DFT (r2SCAN) run on IrNb2Si2 (space group C2/m, #12) finished: stiffness coefficient c44 = 138 GPa, stiffness coefficient c55 = 104 GPa, stiffness coefficient c66 = 115 GPa, stiffness coefficient c15 = 27.9 GPa, stiffness coefficient c25 = -2.4 GPa, stiffness coefficient c35 = 2.5 GPa
DFT (r2SCAN) run on BaP10 (space group Cmc2_1, #36), at 600 kelvin finished: phonon thermal conductivity (κph) = 1.2 W/m·K, isotope-pure lattice thermal conductivity (LTC) = 1.2 W/m·K, phonon thermal conductivity for a grain size of 100 nm = 1.1 W/m·K, lattice thermal diffusivity αL = 0.71 mm²/s, volumetric heat capacity at constant volume = 1.73 MJ/(m³ K), heat-capacity-weighted anharmonic linewidth (% of frequency) = 3.0
DFT (r2SCAN) run on Zr2AlSn (space group P21/m) finished: reflectivity (450 nm) = 43 %, reflectivity (550 nm) = 48 %, reflectivity (633 nm) = 49 %, reflectivity (650 nm) = 49 %
hybrid DFT (HSE06) run on La4Ti2ReO12 (space group R-3) finished: volume = 12.4 Å3/atom
DFT-PBEsol run on Cu3FeC6N6 (space group P-31m, #162) finished: density of states N(E) averaged over approximately EF ± 0.4 eV = 0.470 states/eV per atom, spin polarisation near the Fermi level = -34.72 %, maximum local spin moment = 0.427 Bohr magnetons
DFT (r2SCAN) run on Ba2CN2Cl2 (space group C2/m, #12) finished: formation enthalpy = -1.83 eV/atom
r²SCAN+rVV10 shifted to the HSE06 gap run on Bi2EuCaRb2 (space group P-4m2, #115) finished: refractive index at 589 nm (E ⊥ c) = 2.76, refractive index along the c axis at 589 nm = 2.62
DFT (r2SCAN) run on PtZnGa2 (space group Cmcm) finished: density of states at the Fermi level = 0.27 per eV per atom
r²SCAN with HSE06 band edges run on Bi2In4S9 (space group P-3c1), S on Bi's site finished: zero-phonon line (ZPL) for electron capture at q = 0 = 1.23 eV, lattice reorganization energy λ (e⁻ capture, initial q = 0) = 0.40 eV, free-to-bound emission peak (radiative electron capture, initial q = 0) = 0.83 eV, emission FWHM at 300 K for electron capture in charge state 0 = 0.35 eV
hybrid DFT (HSE06) run on ordered Cd0.5Zn0.5Se (space group I-42d, #122), V_Cd (remark: further charges may be stable) finished: transition level (2+/0) above Ev = 0.46 eV, transition level (2+/0) below Ec = 1.44 eV, transition level (0/2−) above Ev = 0.73 eV, transition level (0/2−) below Ec = 1.17 eV
r²SCAN+rVV10 with HSE06 band edges run on ZnTbCsSe3 (space group Cmcm, #63), Li_Zn (remark: further charges may be stable; 4f levels left out) finished: acceptor level (0/−) above Ev = 0.30 eV, acceptor level (0/−) below Ec = 2.68 eV
LAK run on rutile GeO2 (space group P42/mnm) finished: formation enthalpy = -1.92 eV/atom; vs experiment: formation enthalpy -580.1 kJ/mol (298.15 K)
DFT (r2SCAN) run on Zn11Yb3 (space group Immm, #71) finished: Yb 5d electron count per atom (filled states) = 2.9, Yb 5d-band center vs. EF (occupied states) = -2.97 eV, Yb 4f electron count per atom (filled states) = 13.7, Yb 4f-band center vs. EF (occupied states) = -0.34 eV, Zn 3d electron count per atom (filled states) = 10, Zn 3d-band center vs. EF (occupied states) = -7.54 eV
r²SCAN+rVV10 run on Bi3Gd5 (space group Pnma, #62) finished: average QTAIM charge of Gd = 1.06 e, average QTAIM charge of Bi = -1.77 e
r²SCAN+rVV10 with HSE06 band edges run on ordered Mg0.5Cd0.5Se (space group P-4m2, #115), Cd_Mg, at the chemical potential limit most favorable to the defect finished: formation energy for EF in the middle of the band gap = 0.00 eV
DFT (r2SCAN) run on Zn2Ir2Th (space group P4/mmm, #123), 193Ir Mössbauer parameters finished: Ir isomer shift relative to Ir metal = 1.24 mm/s